Calculated properties

formula; space group; system; method; remark; result; experiment
Sr3MgAg2; P4/mmm; -; HSE; -; near-Fermi-level density of states (DOS, window half-width ≈ 0.2 eV) 0.786 states/eV per atom; -
Ba3MgSi2O8; P-3; electrons; r²SCAN + spin-orbit coupling; -; "thermopower at 600 K for a doping level of 1e+18 cm⁻³ -669 μV K⁻¹; thermopower at 600 K for a doping level of 1e+19 cm⁻³ -471 μV K⁻¹; thermopower at 600 K for a doping level of 1e+20 cm⁻³ -276 μV K⁻¹; thermopower at 600 K for a doping level of 1e+21 cm⁻³ -99 μV K⁻¹"; -
HfGe2; Fddd; -; PET-OMat-S (machine-learned potential); -; minimum optical phonon frequency ω_min at the Γ point (imaginary modes negative) 90.24 cm-1; -
Hf6AgAs2; P-62m; -; r²SCAN; -; "ε2^inter(3 eV) 14; ε2^inter(5 eV) 12"; -
Zr3Ga; P6_3/mmc; -; MS1; -; near-Fermi-level density of states (DOS, window half-width ≈ 0.2 eV) 0.880 states/eV per atom; -
Au4Si; I-42m; -; r²SCAN+D3(BJ); -; formation energy per atom -0.01 eV per atom; -
film of BN(0001) [P6_3/mmc] on MgTiO3(0001) [R-3]; -; -; r²SCAN+rVV10; -; "work of separation per unit area 0.520 J m⁻²; shortest nearest-neighbour distance across the interface 2.49 Å; interface dipole -0.533 eV"; -
GaAs0.0625Sb0.9375/InAs on InAs(110); -; -; HSE06 + spin-orbit coupling; -; "band offset CBM(InAs) − CBM(GaAs0.0625Sb0.9375) -0.826 eV; band offset VBM(GaAs0.0625Sb0.9375) − VBM(InAs) 0.582 eV; calculated energy gap of GaAs0.0625Sb0.9375 0.544 eV; calculated energy gap of InAs 0.300 eV"; -
Ti3Co2Ir; P-3m1; -; r²SCAN; -; "shear elastic modulus 90.6 GPa; Young's modulus 234 GPa; Poisson's ratio ν 0.29; ρ_calc 9.00 g/cm³; K 188 GPa; universal anisotropic index 0.04"; -
ordered Ba0.5Ca0.5ScF5; I4/mmm; -; r²SCAN; -; "E above hull 2 meV atom⁻¹; cohesive energy per atom 5.76 eV per atom; ρ_calc 4.38 g/cm³"; -
Ba2ZnTeO6; R-3m; -; HSE; -; calculated Eg 3.84 eV; band gap = 3.52 eV (12-layer polytype, powder, UV-visible absorption)
chalcopyrite-type ZnGeP2; -; -; WC; doubtful; average electron effective mass 0.35 m_0; -
orthorhombic PdSe2; -; -; rev-vdW-DF2; without LO-TO splitting; highest-frequency Γ mode without LO–TO splitting 199 cm-1; highest zone-centre phonon = 271.5 cm⁻¹ (orthorhombic puckered pentagonal layered, 300 K, Raman)
CO2; Pnma; at 2 GPa; r²SCAN+D3(BJ); -; minimum optical phonon frequency ω_min at the Γ point (imaginary modes negative) 57.86 cm-1; -
ordered CuInSe1.5S0.5; C2; (20-1)-oriented surface, terminated by Cu over S, from the bulk band edges; r²SCAN; -; surface electron affinity χ 5.05 eV; -
IrPt3Sn4; P2/m; -; r²SCAN; -; resistivity × MFP, worst axis 16.8 ×10⁻¹⁶ Ω m²; -
YFeGe3; I4mm; -; r²SCAN; -; N(EF) 0.41 per eV per atom; -
Bi6TeO12; R-3; at 600 K; r²SCAN+rVV10; -; "third-order force as a percentage of the second-order force for classical thermal displacements 23; percentage share of four-phonon interactions in the scattering of heat-conducting phonons 17; off-diagonal contribution to lattice thermal conductivity in percent 37"; -
Cs2LiPO4; F-43m; -; HSE; -; calculated Eg 6.81 eV; -
SrTiO3; -; chlorine hopping between interstitial positions, tetragonal, singly positive; r²SCAN; this method missed its lab check; migration energy for three-dimensional diffusion 1.47 eV; -
Mg3ZnGe2O8; R-3m; Sb substituting for Ge, 1 in 4; WC; -; "calculated largest energy gap near the Fermi level 1.234 eV; calculated energy gap between occupied and unoccupied states 0.000 eV"; -
cubic Sc2O3; Ia-3; Cl on O's site; HSE; -; "(+/0) level relative to the valence band maximum 5.07 eV; (+/0) level's depth below the conduction band minimum 0.64 eV; (0/-) level relative to the valence band maximum 5.35 eV; (0/-) level's depth below the conduction band minimum 0.37 eV"; -
BiIn2S4; Imma; -; r²SCAN+rVV10; -; N(EF) 0.25 per eV per atom; -
YNiRuSi2; I-4m2; -; r²SCAN; -; "Ni–Si nearest-neighbor distance 2.34 Å; Ru–Si nearest-neighbor distance 2.34 Å; Y–Si nearest-neighbor distance 3.06 Å"; -